Simulation summary

r²SCAN gives the (1 1 0) surface of Ni2Ta5C5 (I4/mmm, #139) (no spin) an E_surf of 1.69 J/m².
mBEEF predicts that Pd4CdSc (F-43m, #216) has a mean atomic volume of 16.8 Å³/atom.
r2SCAN+U gives TiSmO3 (Pnma, #62) a F_vib(50 K) of 60 meV atom⁻¹, a F_vib(100 K) of 59 meV atom⁻¹, a F_vib(200 K) of 50 meV atom⁻¹, a F_vib(298 K) of 33 meV atom⁻¹, a F_vib(600 K) of -57 meV atom⁻¹ and a F_vib(1000 K) of -232 meV atom⁻¹.
r2SCAN+D3(BJ) predicts that GaIn3Se3S (R3m, #160) (+2.4% shear strain between [11-20] and [0001]) has a mean nearest-neighbor separation of 2.568 Å, a shortest Se–X distance (X in the first shell) of 2.509 Å and a d_max from Se to its first coordination shell of 2.621 Å.
DFT-LDA predicts that a sheet of InSbSe3 has an electron affinity (EA) of 5.11 eV.
r²SCAN predicts that a (110) film of AlAg2Ti (about 8 Å thick, with Nb for the outermost Ti) has a work function of 4.37 eV.
PBEsol + spin-orbit coupling gives In3AuCa3Ge2 (P-62m, #189) an unscreened plasma frequency of 2.9 eV, a root mean square electron velocity on the Fermi surface of 0.62 ×10⁶ m/s, a logarithmic moment ωln of the Eliashberg function of 13 meV, an Allen–Dynes root-mean-square phonon frequency ω2 of 16 meV, a λ⟨(ħω)²⟩ of 40 meV² and a phonon energy at 50% of the integrated e-ph coupling strength λ of 13 meV.
SevenNet-l3i5 (machine-learned potential) gives Ag2LaSrSi2 (P-3m1, #164) a C44 of 24.79 GPa, a νH of 0.313, a polycrystalline longitudinal sound velocity of 3.868 km s⁻¹, a polycrystalline transverse sound velocity of 2.019 km s⁻¹ and a Debye temperature ΘD from the average sound velocity of 231.4 K.
r2SCAN+rVV10 gives MgZnTe2 (P-4m2) (at 300 K) a κL,a of 12 W m⁻¹ K⁻¹, a phonon thermal conductivity along b of 12 W m⁻¹ K⁻¹ and a c-axis lattice thermal conductivity of 11 W m⁻¹ K⁻¹.
PET-OMAD-S (machine-learned potential) predicts that NaHClBr (Cm) has a formation energy from the elements of -1.10 eV per atom.
r²SCAN predicts that BaCrS2 (P4/nmm) has a shear modulus of elasticity of 26.7 GPa, a Young's modulus (Y) of 69.2 GPa, a Poisson ratio of 0.29, a density of 4.32 g/cm³, a hydrostatic bulk modulus of 55.3 GPa and a universal anisotropy index A^U of 1.3.
PET-OMAD-S (machine-learned potential) gives Au2Mo3 (I4/mmm, #139) (on the lattice of Ta3Au2) a lowest optical-branch frequency at the BZ center (negative for an imaginary mode) of 89.72 cm^-1.
As measured, NiMoO4 (C2/m) has an ordered moment of 1.62 μB (for Ni, 1.5 K, neutron powder diffraction). PBEsol+U predicts that wolframite-type NiMoO4 (P2/c) (remark: not the ground state) has a maximum spin magnetic moment on a single atom of 1.764 μB.
r²SCAN predicts that Mn2VSi6 (C222, #21) has a V 3d partial density of states at the Fermi level per eV per V atom of 0.21, a Mn 3d partial density of states at the Fermi level per eV per Mn atom of 0.21 and a Si 3p partial density of states at the Fermi level per eV per Si atom of 0.026.
r2SCAN+rVV10 gives Ti(0001) on top of KCl(110) (rock salt structure) (remark: this method failed a lab check: a work of adhesion's change between two substrates) a work of interfacial separation per unit area of 0.75 J/m², an adhesion energy Wad (capped at twice the metal's surface energy) of 0.75 J/m² and a contact angle θ of 133 deg.
r²SCAN gives AuMoTa2 (P4/mmm, #123) a shear modulus of elasticity of 72.2 GPa, a Young's modulus (Y) of 195 GPa, a Poisson ratio of 0.35, a density of 15.8 g/cm³, a hydrostatic bulk modulus of 221 GPa and a universal anisotropy index A^U of 0.15.
a learned potential gives a-Si-Al-Ta-O-N (cation ratio Si:Al:Ta = 42:29:29, N/(N+O) = 0.29) a density of 4.451 g/cm³, an atomic density (N) of 74.361 atoms/nm³ and an average coordination number of the cations of 4.417.
r²SCAN gives TaTi4N4 (I4/m, #87) a mean atomic volume of 10.6 Å³/atom.
r²SCAN predicts that the (0001) surface of CoLa2Si3 (P6/mmm, #191) (terminated by CoSi3 over 2 La) has a work function of 4.72 eV.
r2SCAN+U predicts that AgCoS2O8 (P-1, #2) has a bulk/shear modulus ratio of 1.75, a longitudinal elastic wave velocity (vl) of 4.28 km s⁻¹, a transverse sound velocity of 2.44 km s⁻¹, a mean sound speed of 2.71 km s⁻¹, a θD of 356 K and a κph,min of 0.99 W m⁻¹ K⁻¹.
r2SCAN+rVV10 with HSE06 band edges predicts that MgF2(110) (P42/mnm) grown on AlInAs2(100) (P-4m2) [zincblende (110)] has a valence band offset ΔEv (positive if lower in the substrate) of -5.91 eV and a conduction band offset ΔEc (positive if lower in the substrate) of 2.32 eV.
HSE predicts that NiTeO4 (P21/c, #14) (remark: with a line 91% as strong at 686 cm⁻¹) has a wavenumber of the most intense infrared band calculated with HSE06 of 666 cm^-1.
r²SCAN predicts that the (0 0 1) surface of Zn9Ni3Tm (C2/m, #12) (no spin) has a work function of 4.11 eV.
r²SCAN gives Mo2CoB2 (Immm) a formation energy from the elements of -0.46 eV per atom.